DFT results

Q: What does r²SCAN+U give for Sr2AlVO5 [Ima2, #46]?
A: The E_hull is 0.0 meV per atom and the density is 4.70 g/cm3.

Task: estimate the DFT (r2SCAN) result for Mo2CrPd8 [C2/m, #12] (remark: metallic, and in good metals electrons carry most of the heat).
Answer: B/G 2.43, longitudinal sound velocity 5.18 km s⁻¹, transverse wave speed cT 2.67 km s⁻¹, Debye-averaged speed of sound 2.99 km s⁻¹, characteristic Debye temperature Θ 362 K and κL,min 0.97 W/m·K

Task: estimate the r²SCAN+rVV10 result for Sn5Sb4Se [I4/mmm, #139].
Answer: Im ε_inter at ħω = 0.5 eV 102, Im ε_inter at ħω = 0.75 eV 57, Im ε_inter at ħω = 1 eV 44, Im ε_inter at ħω = 1.25 eV 49, Im ε_inter at ħω = 1.5 eV 46 and Im ε_inter at ħω = 2 eV 27

Q: What does r²SCAN+rVV10 give for PdTe2/1L SnS?
A: The unrelaxed work of adhesion is 0.396 J/m², the vertical distance between the monolayer and the surface is 3.13 Å, the work function Φ of the contact is 4.806 eV and the shift of the vacuum level caused by the 2D overlayer is -0.425 eV.

Task: estimate the hybrid DFT (HSE06) result for Sc5Al3 [P4/mmm].
Answer: DOS within ~0.2 eV of EF 0.642 states/eV per atom

Task: estimate the rev-vdW-DF2 result for TiNbWRu [Pmmm, #47].
Answer: DOS within ~0.2 eV of EF 0.594 states/eV per atom and average Fermi velocity 4.750 10⁵ m/s

Q: What does DFT (r2SCAN) give for Rb2NaTiOF5 [I4mm, #107]?
A: The Vzz at the Rb nucleus is 2.00 ×10²¹ V/m², the quadrupole asymmetry parameter for rubidium is 0.37, the magnitude of the Rb quadrupole coupling constant is 6.44 MHz, the highest-frequency Rb NQR line is 3.29 MHz, the Vzz at the Na nucleus is -0.49 ×10²¹ V/m² and the quadrupole asymmetry parameter for sodium is 0.00.

Q: What does r²SCAN with HSE06 band edges give for a Se-on-S antisite defect (Se_{S}) in CuBSeS [Cc, #9] (under the most favorable growth conditions for the defect)?
A: The energy of defect formation with the Fermi level at the gap centre is 0.13 eV.

Task: estimate the DFT (r2SCAN) result for ScAl5 [Cmmm].
Answer: CIE L* 88, a* 1, CIELAB yellow-blue coordinate b* 0.00 and C* value in CIELAB color space 1

Q: What does r²SCAN with HSE06 band edges give for a Sc substitutional on Zn (Sc_{Zn}) in ZnInGaO4 [R3m, #160] (remark: further charges may be stable)?
A: The (+1/0) CTL below the CBM is 0.03 eV.

Q: What does DFT (r2SCAN) give for Sm5Zn4In [P4/mmm, #123] (remark: 4f moments left out; the magnetic order is undecided)?
A: The magnetic moment per atom is 0.03 μB per atom.

Task: estimate the r²SCAN+rVV10 result for Rb3LiU2Se6 [C2/m, #12].
Answer: plasma frequency 0.38 eV, root-mean-square Fermi velocity 1.06 ×10⁵ m/s, λ × ρ0 393 ×10⁻¹⁶ Ω m², minimum plasma frequency 0.05 eV, Drude plasma energy (maximum over directions) 0.54 eV and ρλ product along the best axis 197 ×10⁻¹⁶ Ω m²

Task: estimate the DFT (r2SCAN) result for TlAlSiO4 [Pnma].
Answer: Vzz at the Si nucleus 0.83 ×10²¹ V/m² and quadrupole asymmetry parameter for silicon 0.91

Task: estimate the r²SCAN+rVV10 with HSE06 band edges result for Se on Zn's site in CdZn3Se4 [P-4m2] (site 1d at 0 0 0.5).
Answer: FWHM at 300 K of the luminescence from electron capture by a centre of charge +1 0.36 eV

Task: estimate the DFT (r2SCAN) result for Sr2AgAu3Al4 [P-4m2, #115].
Answer: CIE L* 85, a* -1, CIELAB yellow-blue coordinate b* 1 and C* value in CIELAB color space 1

Task: estimate the r²SCAN+rVV10 result for IrVTe4 [Cm, #8].
Answer: total DOS at the Fermi energy calculated with SOC 0.46 per eV per atom

Task: estimate the DFT (r2SCAN) result for Y2CoAl4Ge2 [I4/mmm, #139].
Answer: average interband ε₂ between 800 and 2500 nm 19

Q: What does DFT (r2SCAN) give for EuGa4 [I4/mmm, #139]?
A: The V/N is 20.2 Å3/atom.
As measured, EuGa4 (I4/mmm) has a volume of 20.94 Å³/atom (diffraction).

Q: What does DFT (r2SCAN) give for Li3Cd2IrO6 [C2/m, #12]?
A: The Cd 4d orbital occupancy per atom is 9.9, the Cd 4d-band center vs. EF (occupied states) is -7.76 eV, the Ir 5d orbital occupancy per atom is 6.4, the Ir 5d-band center vs. EF (occupied states) is -4.41 eV, the O 2p orbital occupancy per atom is 5.1 and the O 2p-band center vs. EF (occupied states) is -3.59 eV.

Task: estimate the HSE06 with spin–orbit coupling result for MnP4 [Cc, #9].
Answer: 900 K thermoelectric power (TEP) without doping 140 uV/K

Task: estimate the DFT (r2SCAN) result for SiC [Imm2] (at 4 GPa).
Answer: lowest zone-centre optic mode frequency (negative when imaginary) 323.6 cm^-1

Q: What does r²SCAN+rVV10 with HSE06 band edges give for Sn on In's site in Cu2In2Te3S [C2] (in the growth that favours it most)?
A: The formation energy at the VBM for charge state +1 is 0.03 eV, the formation energy at the VBM for charge state 0 is 0.72 eV and the formation energy at the VBM for charge state -1 is 1.56 eV.

Task: estimate the DFT (r2SCAN) result for La3Ga2Si4 [C2/m, #12].
Answer: N(EF) 0.46 per eV per atom

Task: estimate the hybrid DFT (HSE06) result for a N substitutional on S (N_{S}) in Ca3SeS2 [P-3m1, #164].
Answer: (0/−1) CTL above the VBM 1.09 eV and (0/−1) CTL below the CBM 2.02 eV